* Na3As (Fm-3m), temperature: 300: PET-OMAD, anharmonic (SCPH), at 300 K (on a structure that the potential relaxed and DFT didn't) SCPH atomic volume at 300 K using a machine learning interatomic potential 23.32 Å³/atom, vibrational entropy at 300 K by SCPH in a learned potential 160.4 J/(mol K) [experiment: Na3As (P63/mmc): volume 25.17 Å³/atom (diffraction), standard entropy 130 J/(mol K) (single crystal, 298.15 K)]
* tetragonal TiAlRu2 (P4/mmm): PBEsol lowest optical phonon frequency at Γ (imaginary shown as negative) 159.6 cm^-1, orientation-averaged linear thermal expansion coefficient α_L(300 K) 7.143 ppm/°C, linear thermal expansivity normal to the c-axis at 300 K 7.006 ppm/°C, linear thermal expansion coefficient parallel to the c axis at 300 K 7.417 ppm/°C, Grüneisen coefficient at a temperature of 300 K 1.754, C_p at 300 K 92.56 J/(mol K)
* rock-salt YSe: PET-OMAD-S (machine-learned potential) orientation-averaged linear thermal expansion coefficient α_L(300 K) 9.153 ppm/°C, Grüneisen coefficient at a temperature of 300 K 1.228, C_p at 300 K 48.22 J/(mol K), third-law entropy at 298.15 K 73.90 J/(mol K)
* orthorhombic Hf3SiN (Cmcm): PBEsol, quasi-harmonic to first order, at constant pressure, with the electrons' part, if any isobaric heat capacity C_p at 300 K (PBEsol) 110.5 J/(mol K)
* B2 RuGa (Pm-3m): PBEsol orientation-averaged linear thermal expansion coefficient α_L(300 K) 10.41 ppm/°C, Grüneisen coefficient at a temperature of 300 K 2.382, C_p at 300 K 49.24 J/(mol K), third-law entropy at 298.15 K 65.92 J/(mol K)
* hexagonal Cs2W3O9(TeO3) (P6_3), element: Te: r²SCAN, harmonic upper-to-lower edge frequency ratio of the lowest phonon band gap (r2SCAN, 1 if no gap) 1.02, zero-point energy (r2SCAN) 65.0 meV per atom, r2SCAN vibrational entropy at 298 K 443 J/(mol K), mean vibration frequency of tellurium atoms with the r²SCAN meta-GGA 193 cm^-1, ⟨F⟩_Te (r²SCAN) 481 N/m, 1D u_rms(Te) at 0 K (r2SCAN) 0.034 Å
* cubic NbRh3 (Pm-3m): PET-OMAD-S (machine-learned potential) lowest optical phonon frequency at Γ (imaginary shown as negative) 154.6 cm^-1, orientation-averaged linear thermal expansion coefficient α_L(300 K) 8.632 ppm/°C, Grüneisen coefficient at a temperature of 300 K 2.345, C_p at 300 K 95.80 J/(mol K), third-law entropy at 298.15 K 123.64 J/(mol K)
* cubic SrPtBe (P2_13): a learned potential, harmonic, on a structure that the potential relaxed and DFT didn't upper-to-lower edge frequency ratio of the lowest phonon band gap (machine-learning potential, 1 if no gap) 1.11, E_ZP (ML potential) 36.0 meV per atom, MLIP vibrational entropy S_vib at 298 K 110.1 J/(mol K)